Computed values

| Compound | Space group | System | Method | Result | experiment |
|---|---|---|---|---|---|
| Ni4Al | I4/m | - | r²SCAN | lattice constant a 5.527 Å; lattice constant c 3.555 Å; density 8.003 g/cm³; mean distance to the nearest neighbour 2.439 Å; shortest distance between two atoms 2.430 Å | - |
| MgCrF5 | C2/c | spins parallel | GGA-PBEsol | lattice constant a 8.363 Å; lattice constant b 6.105 Å; lattice constant c 7.224 Å; density 3.421 g/cm³; mean distance to the nearest neighbour 1.895 Å | - |
| rock-salt TiN | Fm-3m | - | r2SCAN-L | lattice constant a 4.236 Å | a = 4.24 Å (rock salt, 300 K) |
| In3S4 | Fd-3m | - | GGA-PBEsol | lattice constant a 10.99 Å | a = 10.724 Å (diffraction) |
| PbHfSiO5 | C2/c | (100) plane strained biaxially by -0.75% | r²SCAN | lattice constant a 6.929 Å; lattice constant b 9.134 Å; lattice constant c 7.437 Å; density 7.647 g/cm³; mean distance to the nearest neighbour 1.811 Å; shortest distance from O to its first shell of neighbours 1.637 Å | - |
| Sc5Ru4In | P4/mmm | - | r²SCAN | lattice constant a 3.232 Å; lattice constant c 16.79 Å; density 7.043 g/cm³; mean distance to the nearest neighbour 2.775 Å; shortest distance between two atoms 2.694 Å | - |
| ZrPd2In | - | (110)-oriented film, with a thickness of about 7 Å | GGA-PBEsol | lattice constant a 4.789 Å; lattice constant b 6.249 Å; mean distance to the nearest neighbour 2.755 Å; height between the outermost atoms 4.863 Å | - |
| sodium oxide | Fm-3m | - | r²SCAN | lattice constant a 5.482 Å | a = 5.55 Å (fluorite, X-ray diffraction) |
| Li3LuAs2 | C2/m | - | HSE | lattice constant a 7.237 Å; lattice constant b 4.181 Å; lattice constant c 6.678 Å; density 5.680 g/cm³; mean distance to the nearest neighbour 2.596 Å; mean distance from Lu to its 6 nearest neighbours 2.926 Å | - |
| Mg4Nb2O9 | P-3c1 | - | revPBE | lattice constant a 5.243 Å; lattice constant c 14.257 Å | a = 5.161, c = 14.028 Å (diffraction) |
| Zr5N4 | R-3m | at 5 GPa | r²SCAN | lattice constant a 3.218 Å; lattice constant c 39.59 Å; density 7.188 g/cm³; mean distance to the nearest neighbour 2.263 Å; shortest distance from N to its first shell of neighbours 2.239 Å; longest distance from N to its first shell of neighbours 2.300 Å | - |
| cubic europium(II) fluoride | - | - | LAK | lattice constant a 5.835 Å | a = 5.835 Å (CaF2 type, powder, 303 K, X-ray diffraction) |